DFT results

DFT-r2SCAN run on tetragonal NbPdAl2 (No. 123) finished: reflectance (450 nm) = 54 %, reflectance (550 nm) = 53 %, reflectance (633 nm) = 56 %, reflectance (650 nm) = 56 %
DFT-r2SCAN run on CrFe14Ge (Cmmm) finished: quadrupole coupling size (Ge) = 5.92 MHz, highest NQR line (Ge) = 0.970 MHz
r²SCAN+U+rVV10 run on monoclinic FrTiBr3 (No. 12) finished: bulk over shear modulus = 2.07, longitudinal sound speed = 2.41 km/s, transverse sound speed = 1.31 km/s, mean sound speed = 1.46 km/s, Debye temperature = 136 K, minimum lattice thermal conductivity = 0.27 W/(m K)
DFT-HSE06 run on triclinic HgGeF3 (No. 2) finished: calculated band gap = 1.3 eV
r²SCAN+rVV10 shifted to the HSE06 gap run on monoclinic InAl2Cl8 (No. 12) finished: refractive index at 589 nm (along b) = 1.73, refractive index at 589 nm (along a) = 1.74, refractive index at 589 nm (perpendicular to the ab plane) = 1.82
DFT-r2SCAN run on tangeite CaCuVO4(OH) finished: formation energy = -2.2 eV per atom
PBEsol, Reuss's bound at 300 K, on the crystal relaxed again in that run on hafnium tin carbide MAX phase finished: bulk modulus = 144 GPa; vs expt.: bulk modulus 169 GPa (211 MAX phase, hexagonal, powder, 300 K, high-pressure energy-dispersive XRD in DAC)
DFT-r2SCAN run on orthorhombic Ba2Y3Si2O8F5 (No. 32) finished: energy above hull = 3 meV/atom, cohesive energy = 6.47 eV/atom, density = 4.77 g/cm³
DFT-r2SCAN run on tetragonal ZrCuGaGe (No. 129) finished: mean interband ε2 from 800 to 2500 nm = 30
DFT-r2SCAN run on orthorhombic Mg2PdBi (No. 51) finished: states at Fermi level with spin-orbit coupling = 0.38 per eV per atom
DFT-r2SCAN run on Ti2Ag3 (P4/nmm) finished: absorption of a small sphere in water (400 to 700 nm) = 17 μm²/μm³, absorption of a small sphere in water (700 to 1350 nm) = 4.4 μm²/μm³
DFT-r2SCAN run on tetragonal Hf2Ni3PdAl2 (No. 115) finished: volume = 14 Å³ per atom
DFT-r2SCAN run on tetragonal Mn9Ir4Pd7 (No. 99) finished: magnetic moment = 0.2 μB per atom
DFT-r2SCAN run on face-centered cubic protactinium finished: plasma frequency = 8.44 eV, rms Fermi velocity = 6.69 ×10⁵ m/s, resistivity times mean free path = 4.78 ×10⁻¹⁶ Ω m²
DFT-r2SCAN run on inverse Heusler Mn2NiIn finished: states at the Fermi level = 0.46 per eV per atom
r²SCAN with HSE06 band edges run on CaAgSb (Pnma), Fe on Ca's site, in the growth that favours it most finished: formation energy with Fermi level in mid gap = 1.32 eV